First-principles data

When Mg3PCl3 [Pm-3m] is calculated with GGA-PBEsol, the minimum optical phonon frequency ω_min at the Γ point (imaginary modes negative) is 89.13 1/cm, the ⟨ε∞⟩ is 4.573, the orientation-averaged linear thermal expansion coefficient αL(300 K) is 17.69 ppm/°C, the overall Grueneisen parameter (T = 300 K) is 1.569, the Cp (300 K) is 165.76 J/(mol K) and the S(298.15 K) is 218.54 J/(mol K).
When TaNb₄Rh₅ [P4/mmm] is calculated with r²SCAN, the energy above the ground-state hull is 17 meV/atom, the E_coh is 6.55 eV per atom, the total density of states (TDOS) at EF is 0.78 per eV per atom, the unenhanced Sommerfeld coefficient γ is 18.4 mJ/(mol K²), the crystal density is 11.34 g/cm^3 and the ΔEf with SOC is -0.463 eV per atom.
When non-crystalline Si₀.₇Zn₀.₃O₁.₇ is calculated with r2SCAN+rVV10 (remark: a learned potential made the glass), the vibrational entropy at 300 K is 2.00 k_B per atom and the zero-point energy is 94.0 meV/atom.
We ran PBEsol+DMFT on TiMoAl₄ [Imma] and found that its electronic specific heat coefficient Cel/T is 9.966 mJ/(mol K²).
We ran PBEsol+DMFT on Fe₂PdAl₃ [P3̄m1] and found that its electronic specific heat coefficient Cel/T is 7.746 mJ/(mol K²).
We ran first-order quasi-harmonic phonons in HSE06 (with r2SCAN's k-mesh correction) on beryllium silicate (Be2SiO4) [R3̄] and found that its average linear thermal expansion coefficient at 300 K (HSE06) is 3.0 ppm/°C, its linear expansion coefficient α averaged over 300–1000 K with the HSE06 hybrid functional is 5.5 ppm/°C, its average Grüneisen parameter at 300 K (HSE06) is 0.65, its rate of pressure rise with temperature at constant volume (HSE06, 300 K) is 1.66 MPa/K, its HSE06 bulk modulus (Reuss average) at 300 K is 183.5 GPa and its specific heat at constant pressure at 300 K calculated with HSE06 is 95.9 J/(mol K). When it is measured, the linear thermal expansion coefficient is 6.4 10⁻⁶/K (phenacite), the Grüneisen parameter is 1.02 (phenacite, high-temperature limit, thermal expansion), the bulk modulus is 201 GPa (high-pressure X-ray diffraction) and the heat capacity is 93.5 J/(mol K) (phenakite, 298.15 K).
We ran r²SCAN on Y2MgAl3 [P63/mmc] and found that its energy above the ground-state hull is 25 meV/atom, its E_coh is 3.90 eV per atom, its total density of states (TDOS) at EF is 0.69 per eV per atom, its unenhanced Sommerfeld coefficient γ is 9.72 mJ/(mol K²) and its crystal density is 3.67 g/cm^3.
We ran r2SCAN+rVV10 on Ba₂PtAuN [P4/mmm] and found that its energy above the ground-state hull is 19 meV/atom, its E_coh is 4.62 eV per atom, its total density of states (TDOS) at EF is 0.39 per eV per atom, its unenhanced Sommerfeld coefficient γ is 4.60 mJ/(mol K²), its crystal density is 9.07 g/cm^3 and its ΔEf with SOC is -0.763 eV per atom.
When Hf₃CuZn₂ [P4/mmm] is calculated with r²SCAN, the energy above the ground-state hull is 54 meV/atom, the E_coh is 4.50 eV per atom, the total density of states (TDOS) at EF is 0.78 per eV per atom, the unenhanced Sommerfeld coefficient γ is 10.98 mJ/(mol K²), the crystal density is 11.63 g/cm^3 and the ΔEf with SOC is -0.177 eV per atom.
We ran r2SCAN+rVV10 on K₂CoSe₂ [Ibam] and found that its CV at 50 K is 53.0 J/(mol K), its CV at 100 K is 93.5 J/(mol K), its CV at 200 K is 115.0 J/(mol K), its CV at 298 K is 120.0 J/(mol K), its CV at 600 K is 123.5 J/(mol K) and its CV at 1000 K is 124.5 J/(mol K).
When Ti₃Fe₂Pd [P4/mmm] is calculated with r²SCAN, the energy above the ground-state hull is 0.0 meV/atom, the E_coh is 4.92 eV per atom, the total density of states (TDOS) at EF is 0.55 per eV per atom, the unenhanced Sommerfeld coefficient γ is 7.68 mJ/(mol K²) and the crystal density is 7.06 g/cm^3.
We ran r2SCAN+rVV10 on Bi₄MgTe₇ [P3̄m1] and found that its lattice vibrational entropy at 50 K is 121 J/(mol K), its lattice vibrational entropy at 100 K is 275 J/(mol K), its lattice vibrational entropy at 200 K is 466 J/(mol K), its lattice vibrational entropy at 298 K is 582 J/(mol K), its lattice vibrational entropy at 600 K is 788 J/(mol K) and its lattice vibrational entropy at 1000 K is 941 J/(mol K).
When La₄AgGeO [Cmcm] is calculated with r²SCAN, the energy above the ground-state hull is 74 meV/atom, the E_coh is 4.83 eV per atom, the total density of states (TDOS) at EF is 0.63 per eV per atom, the unenhanced Sommerfeld coefficient γ is 10.29 mJ/(mol K²) and the crystal density is 6.51 g/cm^3.
When RhGeO₄ [Cmmm] (uniaxial [010] strain of +2%) is calculated with PBEsol+DMFT, the electronic specific heat coefficient Cel/T is 14.502 mJ/(mol K²).
We ran r²SCAN on La₁₂Ni₆In [Im3̄] and found that its energy above the ground-state hull is 0.0 meV/atom, its E_coh is 4.37 eV per atom, its total density of states (TDOS) at EF is 0.98 per eV per atom, its unenhanced Sommerfeld coefficient γ is 43.9 mJ/(mol K²) and its crystal density is 6.63 g/cm^3.
We ran PBEsol+DMFT on CoAgRu6 [P2/m] and found that its electronic specific heat coefficient Cel/T is 45.680 mJ/(mol K²).